| crystal | symmetry | case | theory | remark | result | lab value |
|---|---|---|---|---|---|---|
| Ca₃NSb | Pm3̄m | -3% biaxial strain in the (111) plane | PBE+D4 | - | energy relative to the unstrained cell 19.69 meV/atom; mean in-plane stress, positive in tension -4.868 GPa | - |
| ilmenite-type TaLiO₃ | - | - | r2SCAN | - | volume 11.2 Å³/atom | TaLiO3 (R3c): volume = 10.56 Å³/atom (diffraction) |
| beta-NaN₃ | - | - | r2SCAN | - | volume 14.2 Å³/atom | - |
| K4H2S | R-3m | - | r2SCAN+rVV10 | - | calculated least direct gap 2.82 eV | - |
| ScLuP₂O₈ | P2/c | temperature: 300, mass of: Lu, mass: 45.0 | Boltzmann equation in PET-MAD, on a structure that the potential relaxed and DFT didn't, with Lu's mass set to 45 | - | mean lattice thermal conductivity at 300 K by the Boltzmann equation in a learned potential, with one element's mass changed 11.55 W/(m K); lattice thermal conductivity in its best direction at 300 K by the Boltzmann equation in a learned potential, with one element's mass changed 15.59 W/(m K); lattice thermal conductivity in its worst direction at 300 K by the Boltzmann equation in a learned potential, with one element's mass changed 9.32 W/(m K); ratio of the best direction's lattice thermal conductivity to the worst's at 300 K by the Boltzmann equation in a learned potential, with one element's mass changed 1.67; mean lattice thermal conductivity with one isotope of each element at 300 K by the Boltzmann equation in a learned potential, with one element's mass changed 11.57 W/(m K); mean width of the phonons, as a share of their frequency, at 300 K by the Boltzmann equation in a learned potential, with one element's mass changed 1.2 % | - |
| wurtzite GaN | P6₃mc | +1.5% biaxial strain in the (0001) plane | GW (G0W0 from PBE) | - | calculated smallest direct gap 2.878 eV | unstrained GaN (wurtzite, P63mc): band gap = 3.5 eV |
| diamond (C) synthesized at 1100 °C with beryllium doping at a level of 10^19 cm⁻³ | - | - | VASP (PBEsol with hybrid band edges) | - | supersaturation 3.49 eV | - |
| InAlP2 | P3m1 | -1.5% biaxial strain in the (0001) plane | B3LYP | - | calculated smallest direct gap 2.856 eV | In0.5Al0.5P (zincblende random alloy, F-43m): smallest direct gap = 2.6 eV (film, low-temperature optical absorption) |
| OsTa | Pmma | - | r2SCAN | - | volume 16.0 Å³/atom | - |
| Mn₅Li₂F₁₂ | C2/m | - | PBE | - | lead of parallel spins over the best other order -28 meV per magnetic atom | - |
| LiO₄I | I4₁/a | ultrathin sheet, 5 layers | PBEsol+D3 | - | cleavage energy 0.74 J/m2 | - |
| Ir₂CrSr₃O₉ | P4/mmm | double counting: following, kelvin: 600 | PBEsol+DMFT at 600 K, paramagnetic | - | paramagnet's gap by DMFT 0.0 eV; paramagnet's largest lasting local moment along one axis by DMFT 2.8 μB; largest instantaneous local moment along one axis by DMFT 2.99 μB | - |
| PbF2 | Fm-3m | - | r2SCAN | - | energy of formation -2.56 eV/atom | formation enthalpy = -675.99 kJ/mol (β, 298.15 K) |
| Na2S | P63mc | - | PBEsol | - | volume 21.7 Å³/atom | Na2S (Fm-3m): volume = 23.39 Å³/atom (diffraction) |
| PbAl2O4 | Ama2 | - | vdW-DF3-opt2 | - | volume 14.2 Å³/atom | volume = 14.14 Å³/atom (diffraction) |
| CrNiO₄ | Cmmm | - | r2SCAN | - | density 5.37 g/cm³; energy above competing phases 160 meV/atom; cohesive energy 4.74 eV/atom; states at Fermi level 0.21 per eV per atom | - |
| NiBaO₂ | Cmcm | element: Ni | PBEsol+U+V (U and V by linear response) | - | largest moment of an atom by PBEsol+U+V 0.00 μB | - |
| CsSbO₂ | C2/c | - | r2SCAN+rVV10 | - | density 5.16 g/cm³; energy above competing phases -39 meV/atom; cohesive energy 4.00 eV/atom | - |
| RhNaSe₂ | P3̄m1 | - | PBEsol | - | calculated least direct gap 0.72 eV | - |
| CoMnAs | P6₃/mmc | - | r2SCAN | - | net moment 1.61 μB/atom | - |
| SbTe₂ | C2/m | - | r2SCAN+rVV10 | - | net moment 0.00 μB/atom | - |
| Rh₃Hf | Pm3̄m | - | r2SCAN | - | density 13.47 g/cm³; cohesive energy 6.45 eV/atom; states at Fermi level 0.80 per eV per atom | - |
| SbAsO₄ | P2₁/m | - | r2SCAN+D4 | - | share of Sb s in the valence edge 25 % | - |
| VLuS₆ | Pm | ultrathin sheet, 2 layers | vdW-DF-C09 | - | cleavage energy 0.52 J/m2 | - |
| Al₃CuCo | P3m1 | - | EAM (force field) | - | elastic constant C44 21.25 GPa; Poisson's ratio (Hill average) 0.416; longitudinal speed of sound in a polycrystal 5.079 km/s; transverse speed of sound in a polycrystal 1.923 km/s; elastic Debye temperature 259.1 K | - |
| full-Heusler SnNi₂Lu | - | - | r2SCAN | - | volume 15.9 Å³/atom | volume = 15.97 Å³/atom (diffraction) |
| Sn₃Zr₅ | P6₃/mcm | - | r2SCAN | - | net moment 0.00 μB/atom | - |
| cuprite Cu₂O | - | - | PBEsol | without LO-TO splitting | top optical phonon 654 cm-1 | highest zone-centre phonon = 605 cm⁻¹ (cuprite, single crystal, infrared reflectance with Kramers-Kronig transformation) |
| Ti₂Nd₂O₅Se₂ | I4/mmm | - | HSE06 | - | energy of formation -2.97 eV/atom | - |
| RuCoPaSi₂ | I4̄m2 | - | r2SCAN | - | calculated band gap 0.00 eV | - |
| PbTl₂O₂ | P3̄m1 | - | r2SCAN+rVV10 | - | net moment 0.00 μB/atom | - |
| beta-brass (CuZn) | Pm-3m | -1% biaxial strain in the (111) plane | MACE-MPA-0 (machine-learned potential) | - | volume 12.8 Å³/atom | unstrained CuZn (Pm-3m): volume = 12.77 Å³/atom (diffraction) |